crystal & symmetry & system & functional & remark & volume [Å³ per atom] & measured \\
\hline
C40 CrSi2 & P6222 & - & DFT (PBEsol) & - & 11.6 & volume = 12.02 Å³/atom (diffraction) \\
A15 Nb₃Te & - & - & PET-OMAD-S (machine-learned potential) & - & 17.9 & - \\
cubic Ca₄Ni & Pm3̄m & - & PET-OMat-S (machine-learned potential) & - & 34.3 & - \\
CaGe & Cmcm & - & r2SCAN+SOC & - & 24.6 & - \\
rhombohedral Zr₂AuAl₃ & R3̄m & - & WC & - & 17.5 & - \\
orthorhombic YCu₂Al₅ & Immm & - & r2SCAN meta-GGA & - & 16.7 & - \\
tetragonal Rb₂CdPbTe₄ & I4̄2m & - & r2SCAN meta-GGA & - & 37.8 & - \\
monoclinic tungsten tetrachloride & C2/m & - & DFT (PBEsol) & - & 24.8 & - \\
rhombohedral NaLi₂YCl₆ & R3 & - & r2SCAN meta-GGA & - & 23.0 & - \\
AgAlGeO4 & I-4 & - & TPSS & - & 14.6 & - \\
orthorhombic YAl₈ & Pnma & - & r2SCAN meta-GGA & - & 18.1 & - \\
hexagonal Ca₂MgIr₃ & P6₃/mmc & - & r2SCAN meta-GGA & - & 18.5 & - \\
tetragonal In₃P₂As & I4/mmm & - & DFT (PBEsol) & - & 21.0 & - \\
Mg2Sc2MoWO8 & C2/m & -1.5% uniaxial strain along [010] & DFT (PBEsol) & not the ground state & 11.3 & - \\
monoclinic Zn₂Ge₂TeSe & Pm & - & vdW-DF3-opt2 & - & 21.3 & - \\
SrAu2GeTe4 & I222 & - & DFT-LDA & - & 28.7 & - \\
YMn2PN & Cmcm & - & r2SCAN meta-GGA & - & 13.9 & - \\
monoclinic La₂GaAl & P2₁/m & - & r2SCAN meta-GGA & - & 28.9 & - \\
orthorhombic MgInON & Pca2₁ & - & HSE06 hybrid DFT & - & 13.8 & - \\
rhombohedral Si₂O₃(CN₂) & R32 & - & r2SCAN+rVV10 & - & 18.3 & - \\
Mn4O7F & Cc & - & r2SCAN+U & - & 9.5 & - \\
La2CuPdO6 & R-3 & - & r2SCAN meta-GGA & - & 12.2 & - \\
orthorhombic Cu₃TaS₂Te₂ & Cmm2 & uniaxial strain ∥ [010]: +1.5% & r2SCAN meta-GGA & - & 23.8 & - \\
monoclinic La₄CuO₇ & C2/m & - & r2SCAN meta-GGA & - & 15.2 & - \\